Computed values

When C7H6ClFN2S in P-1, no. 2 is calculated with r2SCAN+rVV10, the volume is 11.3 Å³/atom. When it is measured, the volume is 11.74 Å³/atom (100 K, diffraction). When ZnSc2GeO6 in P-3m1 is calculated with r2SCAN+D3(BJ)-ATM, the volume is 11.8 Å³/atom. When orthorhombic nickel germanide is calculated with PBEsol, the volume is 13.1 Å³/atom. In experiments on it, the volume is 13.40 Å³/atom (diffraction). We ran MACE-MPA-0 (machine-learned potential) on KScTeS in C2/m, no. 12 and found that its volume is 28.8 Å³/atom. When Ir3ZnGa2 in P4/mmm, no. 123 is calculated with PBEsol, the volume is 13.6 Å³/atom. When MgTa5Ir6 in Immm, no. 71 is calculated with r2SCAN, the volume is 15.7 Å³/atom. When Li4MnV3O8 in C2/m is calculated with r2SCAN+U, the volume is 9.0 Å³/atom. When InGa2Al2Sb5 in C2 is calculated with HSEsol, the volume is 29.4 Å³/atom. We ran PBEsol on Ba2TiMn3As4O2 in Fmmm, no. 69 (remark: not the ground state) and found that its volume is 18.0 Å³/atom. When Ba2Pt5B4 in C2/m, no. 12 is calculated with r2SCAN, the volume is 16.2 Å³/atom. When AgZnInTe3 in Cm is calculated with r2SCAN+rVV10, the volume is 31.7 Å³/atom. When AlSiCN in P3m1, no. 156 (-1.6% uniaxial deformation along [11-20]) is calculated with r2SCAN, the volume is 10.3 Å³/atom. We ran r2SCAN on NaFe4N4 in R-3m, no. 166 and found that its volume is 11.2 Å³/atom. When Nb2MoO8 in Cmm2, no. 35 is calculated with r2SCAN, the volume is 14.0 Å³/atom. We ran HISS on Co3Ga in Cmcm, no. 63 (ISPIN = 1) and found that its volume is 10.7 Å³/atom. We ran r2SCAN on Mg3Ga4Al in Pmma and found that its volume is 18.1 Å³/atom.